Calculated properties

According to DFT (r2SCAN), Zr6FeSb2 (P-62m) has a volume of 22 Å³ per atom.
According to r2SCAN+rVV10, RbS3 (P21/c, No. 14) has a volume of 29 Å³ per atom.
At the DFT (r2SCAN) level, YMn2GeSi (I4mm) shows a volume of 17 Å³ per atom.
At the hybrid DFT (HSE06) level, Al2TeO6 (P-31m, No. 162) (+1.5% biaxial strain in the (11-20) plane) shows a volume of 9 Å³ per atom.
According to SevenNet-0 (machine-learned potential), La8Pd2Se2S3O (C2/m, No. 12) has a volume of 26 Å³ per atom.
According to DFT (r2SCAN), NbMoW5 (Cm, No. 8) (-3% biaxial strain in the (001) plane) has a volume of 16 Å³ per atom.
At the r2SCAN+rVV10 level, AuClF2 (Pnna) shows a volume of 18 Å³ per atom.
At the DFT (r2SCAN) level, Hf3TiPt2N (Immm) shows a volume of 17 Å³ per atom.
At the HSE06+D3 level, BaSrCuScO3Se (P4/nmm, No. 129) shows a volume of 16 Å³ per atom.
At the HSE06+D3 level, CO2 (Pnma, No. 62) (at 3 GPa) shows a volume of 12 Å³ per atom. When CO2 (Pa-3) at ambient pressure is measured, the volume is 14.82 Å³/atom (150 K, diffraction).
At the r2SCAN+rVV10 level, K6Ba6In5AlP12 (P2/c) shows a volume of 30 Å³ per atom.
At the r2SCAN+U+rVV10 level, CrVO2(OH)2 (C2/m, No. 12) shows a volume of 9 Å³ per atom.
At the DFT (r2SCAN) level, SiPO3N (P1) shows a volume of 14 Å³ per atom.
At the DFT (r2SCAN) level, MgPtAuZn (F-43m, No. 216) shows a volume of 16 Å³ per atom.
According to DFT (PBEsol), Mg4La2AuAg (Pm) has a volume of 24 Å³ per atom.
According to PBEsol+D3(BJ), BiTeF (P3m1) (remark: doubtful: it relaxed to a cell whose proportions differ from the given one's by over 8%) has a volume of 22 Å³ per atom.
At the DFT (r2SCAN) level, TaCrP (P-62m, No. 189) shows a volume of 13 Å³ per atom.
At the r2SCAN+rVV10 level, Sn3PtS3Se5 (P3m1, No. 156) shows a volume of 24 Å³ per atom.
According to PET-MAD-S 1.6+D3(BJ) (machine-learned potential), ordered Zn0.5Cd0.5At2 (P2/m, No. 10) has a volume of 35 Å³ per atom.
At the DFT (PBEsol) level, Au4Cu4Ge (I4/mmm, No. 139) shows a volume of 15 Å³ per atom.
According to DFT (PBEsol), InGa2P3 (I-4m2, No. 119) (+1.5% biaxial strain in the (001) plane) has a volume of 22 Å³ per atom.
According to r2SCAN+SOC, MgGa2 (P63/mmc) has a volume of 18 Å³ per atom. Experimentally, it has a volume of 19.01 Å³/atom (diffraction).
According to DFT (r2SCAN), V3W4Mo (P4/mmm, No. 123) has a volume of 15 Å³ per atom.
According to r2SCAN+rVV10, KTl2BS3 (P21/m, No. 11) has a volume of 25 Å³ per atom.